Ba₂GaSnN (P2₁/m, No. 11) by r2SCAN+rVV10 -> Pugh ratio (K/G) 1.73, longitudinal elastic wave velocity (vl) 3.71 km/s, transverse sound velocity 2.12 km/s, vm 2.36 km/s, Debye temperature (ΘD) 228 K, glass limit of κ_lat 0.47 W/(m K)
CaNi2O4 (P2/c), at 300 K by r2SCAN+U -> cutoff frequency for 50% of the phonon heat transport in 100 nm grains 93 cm-1, cutoff frequency for 90% of the phonon heat transport in 100 nm grains 251 cm-1
Y₄As₃ (R3̄m, No. 166) by r2SCAN+rVV10 -> volumetric mass density 5.19 g cm⁻³, decomposition energy ΔEd (compound minus competing phases) 55 meV per atom, cohesive energy Ec 5.31 eV per atom, total density of states (TDOS) at EF 0.38 per eV per atom
LiBiMnCl₆ (P3̄1c, No. 163) by r2SCAN+U+rVV10 -> E_hull 20 meV per atom, volumetric mass density 3.72 g cm⁻³, formation energy with SOC -1.444 eV per atom
SrHfGeO₅ (C2/c, No. 15) by r2SCAN -> √⟨u_a²⟩ of Ge at 298 K 0.064 Å, rms displacement of Ge along the b axis at 298 K 0.061 Å, √⟨u_c²⟩ of Ge at 298 K 0.072 Å, √⟨u_a²⟩ of O at 298 K 0.095 Å, rms displacement of O along the b axis at 298 K 0.082 Å, √⟨u_c²⟩ of O at 298 K 0.096 Å
La₃Ni₂PtZn₃ (P6̄2m, No. 189) by r2SCAN -> optical absorption per unit volume of a small spherical particle in water between 400 and 700 nm 19 μm²/μm³, optical absorption per unit volume of a small spherical particle in water between 700 and 1350 nm 5.0 μm²/μm³
CuInGa4S8 (P-42m) by PET-OMAD-S (machine-learned potential) -> bulk modulus K 46 GPa
ScZr₄TiGe₄ (P4/m, No. 83) by revTPSS -> density of electronic states g(E) within roughly 0.2 eV on either side of the Fermi level 0.943 states/eV per atom
ZnGe(PO₄)₂ (C2/m, No. 12) by r2SCAN -> √⟨u_a²⟩ of P at 298 K 0.060 Å, rms displacement of P along the b axis at 298 K 0.057 Å, √⟨u_c²⟩ of P at 298 K 0.066 Å, √⟨u_a²⟩ of O at 298 K 0.078 Å, rms displacement of O along the b axis at 298 K 0.078 Å, √⟨u_c²⟩ of O at 298 K 0.080 Å
Zr₆FeAl₂ (P6̄2m, No. 189) by r2SCAN -> g(EF) 0.98 per eV per atom
C15H16AgN3O3S (P-1) by r2SCAN+rVV10 -> bulk modulus K 15 GPa
Sc3Zn2Si3 (Cmcm) by r2SCAN -> ε2^inter(0.5 eV) 63, ε2^inter(0.75 eV) 42, ε2^inter(1 eV) 33, ε2^inter(1.25 eV) 20, ε2^inter(1.5 eV) 17, ε2^inter(2 eV) 19
Sc3CuGa3Ge2 (P-62m) by r2SCAN -> ε2^inter(3 eV) 19, ε2^inter(5 eV) 9.2
La₃Pt₈Sb (R3m, No. 160) by r2SCAN -> lanthanum 5d density of states at the Fermi energy per eV per lanthanum atom 0.40, lanthanum 4f density of states at the Fermi energy per eV per lanthanum atom 0.060, platinum 5d density of states at the Fermi energy per eV per platinum atom 0.37, antimony 5s density of states at the Fermi energy per eV per antimony atom 0.022, antimony 5p density of states at the Fermi energy per eV per antimony atom 0.74
YSc₂Te (Cmcm, No. 63) by r2SCAN+rVV10 -> volume per atom 25.4 A^3/atom
KCeVWO₆ (Cm, No. 8) by r2SCAN+U -> effective mass of electrons 1.60 m_e
Mg₂HgCdS₄ (I4̄2m, No. 121) by r2SCAN -> specific heat cv at 298 K 0.369 J/(g K)
Ca₃ZnAl (Cmcm, No. 63) by r2SCAN -> optical absorption per unit volume of a small spherical particle in water between 400 and 700 nm 35 μm²/μm³, optical absorption per unit volume of a small spherical particle in water between 700 and 1350 nm 5.9 μm²/μm³
Ca3YAs3 (P213) by r2SCAN -> bulk modulus K 55 GPa
GeSb₂Se₄ (R3̄m, No. 166), -0.75% uniaxial strain along [0001] by LDA -> frequency of the lowest Γ-point optical mode (negative values denote imaginary frequencies) 45.03 cm-1
K₈CaPo₆ (I4̄2m, No. 121) by r2SCAN+rVV10 -> magnitude of CQ(Ca) 2.13 MHz, highest-frequency Ca NQR line 0.456 MHz
Rb3YF6 (I4/mmm), (110) surface by r2SCAN (remark: perhaps lowered by a distortion) -> surface energy per unit area 0.11 J m-2
Zr₃AuAl₃Si₂ (P6̄2m, No. 189) by HSE06 -> density of electronic states g(E) within roughly 0.2 eV on either side of the Fermi level 0.397 states/eV per atom, modulus of rigidity (Hill average) 51.82 GPa, Young's modulus (Voigt–Reuss–Hill average) 138.1 GPa, C11 188.0 GPa, C12 132.7 GPa, C13 97.90 GPa
K₂AgP (Cmcm, No. 63) by r2SCAN -> volume per atom 28.1 A^3/atom [lab value: volume = 28.14 Å³/atom (diffraction)]
Bi3RuO7 (C2221) by r2SCAN -> net spin moment 0.00 μB per atom
AgBiCr₄O₁₄ (I4, No. 79) by r2SCAN -> occupation n_4d per Ag atom 9.8, centre of gravity of the occupied Ag 4d states with respect to the top of the valence band -0.81 eV, occupation n_6s per Bi atom 1.8, centre of gravity of the occupied Bi 6s states with respect to the top of the valence band -7.92 eV, occupation n_6p per Bi atom 1.0, centre of gravity of the occupied Bi 6p states with respect to the top of the valence band -4.83 eV
C16H12FeN8 (C2/c) by r2SCAN+rVV10 -> energy separation ΔE to the next valence band 0.00 eV
Ba₆PdN (C2/m, No. 12) by WC -> density of electronic states g(E) within roughly 0.4 eV on either side of the Fermi level 0.826 states/eV per atom
LiZnSn (F-43m) by PBEsol -> frequency of the lowest Γ-point optical mode (negative values denote imaginary frequencies) 97.94 cm-1
LiGdCu2F8 (I422) by r2SCAN+U -> E_hull 35 meV per atom, volumetric mass density 5.14 g cm⁻³
Ta₈W (I4/mmm, No. 139) by HSE06 (remark: doubtful: it includes the strain energy of another functional's geometry) -> E_form -0.03 eV per atom
Cs₂SiS₃ (C2/m, No. 12) by r2SCAN+rVV10 (remark: without LO-TO splitting) -> top zone-centre optical mode 587 cm-1